First-principles data

GGA-PBEsol predicts that strontium aluminum niobate in P4/mmm (-1% uniaxial strain along [001]) has a volume of 11.9 Å³/atom. r2SCAN+U gives Mg2MnSbO6 in P1 a volume of 10.6 Å³/atom. r2SCAN0 gives LBO (lithium triborate) in Pna2_1 a volume of 8.7 Å³/atom. When LiB3O5 (Pna21) is measured, the volume is 9.11 Å³/atom (198 K, diffraction). HSE06 hybrid DFT predicts that antiperovskite Sc3InN (at 4.5 GPa) has a volume of 17.0 Å³/atom. Measurements on Sc3InN (Pm-3m) at ambient pressure find a volume of 17.60 Å³/atom (diffraction). DFT-LDA predicts that ZnP in P-1 has a volume of 17.1 Å³/atom. HISS gives CaNiPdGeSi in P4/nmm (1 + 1 superlattice) a volume of 16.4 Å³/atom. r2SCAN+rVV10 gives Rb2SrSnBr6 in P2_1/c a volume of 36.6 Å³/atom. HSE06 hybrid DFT gives Zr2Sn in P6_3/mmc a volume of 21.9 Å³/atom. optB88-vdW predicts that Pd2In3 in P-3m1 (-2.4% uniaxial strain along [0001]) has a volume of 20.5 Å³/atom. r2SCAN meta-GGA gives La2In3Ge3 in Pmmm a volume of 24.4 Å³/atom. GGA-PBEsol predicts that Hf2CSe in P6_3/mmc has a volume of 15.4 Å³/atom. r2SCAN meta-GGA gives Rb3AcPu2O9 in P-3m1 a volume of 17.2 Å³/atom.